In2Te3 [Imm2], at 300 K
functional: r²SCAN+rVV10
lattice contribution to the thermal conductivity parallel to a: 2.9 W m⁻¹ K⁻¹
κ_L,b: 1.4 W m⁻¹ K⁻¹
phonon thermal conductivity parallel to c: 1.2 W m⁻¹ K⁻¹
experiment: In2Te3 (α, F-43m): thermal conductivity 1.122 W/(m K) (300 K); In2Te3 (β, sphalerite, F-43m): thermal conductivity 0.695 W/(m K) (300 K, lattice part)

orthorhombic CrWO4 [Cmmm], at 300 K
functional: r²SCAN+U
lattice contribution to the thermal conductivity parallel to a: 30 W m⁻¹ K⁻¹
κ_L,b: 28 W m⁻¹ K⁻¹
phonon thermal conductivity parallel to c: 61 W m⁻¹ K⁻¹

tetragonal MnGaAlSe4 [I-4], at 600 K
functional: r²SCAN+rVV10
κ_L: 3.1 W m⁻¹ K⁻¹
isotopically pure lattice thermal conductivity: 3.1 W m⁻¹ K⁻¹
κ_L at 100 nm grain size: 2.1 W m⁻¹ K⁻¹
lattice thermal diffusivity: 1.9 mm²/s
isochoric heat capacity per unit volume: 1.65 MJ/(m³ K)
anharmonic phonon line width in % of frequency (heat-capacity-weighted average): 2.3

hexagonal YPO4 [P6_222], at 300 K
functional: DFT-r2SCAN
lattice contribution to the thermal conductivity parallel to a: 3.1 W m⁻¹ K⁻¹
κ_L,b: 3.1 W m⁻¹ K⁻¹
phonon thermal conductivity parallel to c: 5.0 W m⁻¹ K⁻¹
experiment: YPO4 (I41/amd): thermal conductivity 12.02 W/(m K) (polycrystal, 98% dense, 293 K, from thermal diffusivity and specific heat)

orthorhombic Ba4FeTi2O10 [Cmce], at 300 K
functional: r²SCAN+U
κ_L: 1.9 W m⁻¹ K⁻¹
isotopically pure lattice thermal conductivity: 1.9 W m⁻¹ K⁻¹
κ_L at 100 nm grain size: 1.6 W m⁻¹ K⁻¹
lattice thermal diffusivity: 0.83 mm²/s
isochoric heat capacity per unit volume: 2.29 MJ/(m³ K)
anharmonic phonon line width in % of frequency (heat-capacity-weighted average): 2.9

tetragonal LiAgGa2Te4 [I-4], at 300 K
functional: r²SCAN+rVV10
lattice contribution to the thermal conductivity parallel to a: 2.5 W m⁻¹ K⁻¹
κ_L,b: 2.5 W m⁻¹ K⁻¹
phonon thermal conductivity parallel to c: 2.4 W m⁻¹ K⁻¹

monoclinic YP5 [P2_1/m], at 600 K
functional: DFT-r2SCAN
lattice contribution to the thermal conductivity parallel to a: 3.5 W m⁻¹ K⁻¹
κ_L,b: 5.4 W m⁻¹ K⁻¹
phonon thermal conductivity parallel to c: 4.8 W m⁻¹ K⁻¹

Ca3SF3 [R-3], at 600 K
functional: DFT-r2SCAN
κ_L: 2.3 W m⁻¹ K⁻¹
isotopically pure lattice thermal conductivity: 2.3 W m⁻¹ K⁻¹
κ_L at 100 nm grain size: 2.0 W m⁻¹ K⁻¹
lattice thermal diffusivity: 1.0 mm²/s
isochoric heat capacity per unit volume: 2.22 MJ/(m³ K)
anharmonic phonon line width in % of frequency (heat-capacity-weighted average): 6.2

Ho2Cu(SO4)2(TeO3)2 [P-1], at 600 K
functional: DFT-r2SCAN
κ_L: 1.3 W m⁻¹ K⁻¹
isotopically pure lattice thermal conductivity: 1.3 W m⁻¹ K⁻¹
κ_L at 100 nm grain size: 1.2 W m⁻¹ K⁻¹
lattice thermal diffusivity: 0.47 mm²/s
isochoric heat capacity per unit volume: 2.79 MJ/(m³ K)
anharmonic phonon line width in % of frequency (heat-capacity-weighted average): 5.7

tetragonal LiEuPS4 [I4_1/acd], at 300 K
functional: DFT-r2SCAN
lattice contribution to the thermal conductivity parallel to a: 1.3 W m⁻¹ K⁻¹
κ_L,b: 1.3 W m⁻¹ K⁻¹
phonon thermal conductivity parallel to c: 0.97 W m⁻¹ K⁻¹

orthorhombic CuGeO3 [Pmma], at 300 K
functional: r²SCAN+rVV10
lattice contribution to the thermal conductivity parallel to a: 5.2 W m⁻¹ K⁻¹
κ_L,b: 21 W m⁻¹ K⁻¹
phonon thermal conductivity parallel to c: 3.6 W m⁻¹ K⁻¹

orthorhombic ZnScRhO4 [Imma], at 300 K
functional: DFT-r2SCAN
lattice contribution to the thermal conductivity parallel to a: 27 W m⁻¹ K⁻¹
κ_L,b: 25 W m⁻¹ K⁻¹
phonon thermal conductivity parallel to c: 21 W m⁻¹ K⁻¹

rhombohedral CuMn3Sn2S8 [R3m], at 300 K
functional: DFT-r2SCAN
remark: metallic, and in good metals electrons carry most of the heat; the lattice part leaves out scattering by electrons, so may be too high
κ_L: 3.4 W m⁻¹ K⁻¹
isotopically pure lattice thermal conductivity: 3.4 W m⁻¹ K⁻¹
κ_L at 100 nm grain size: 2.1 W m⁻¹ K⁻¹
lattice thermal diffusivity: 1.8 mm²/s
isochoric heat capacity per unit volume: 1.90 MJ/(m³ K)
anharmonic phonon line width in % of frequency (heat-capacity-weighted average): 2.7

monoclinic ZrPN3 [C2/c], at 300 K
functional: DFT-r2SCAN
lattice contribution to the thermal conductivity parallel to a: 8.5 W m⁻¹ K⁻¹
κ_L,b: 6.7 W m⁻¹ K⁻¹
phonon thermal conductivity parallel to c: 9.9 W m⁻¹ K⁻¹

Mg2SeS [R-3m], at 600 K
functional: DFT-r2SCAN
lattice contribution to the thermal conductivity parallel to a: 2.7 W m⁻¹ K⁻¹
κ_L,b: 2.7 W m⁻¹ K⁻¹
phonon thermal conductivity parallel to c: 2.7 W m⁻¹ K⁻¹

β-NaFeO2-type CdGeN2, at 300 K
functional: DFT-r2SCAN
κ_L: 26 W m⁻¹ K⁻¹
isotopically pure lattice thermal conductivity: 27 W m⁻¹ K⁻¹
κ_L at 100 nm grain size: 6.9 W m⁻¹ K⁻¹
lattice thermal diffusivity: 11 mm²/s
isochoric heat capacity per unit volume: 2.33 MJ/(m³ K)
anharmonic phonon line width in % of frequency (heat-capacity-weighted average): 0.74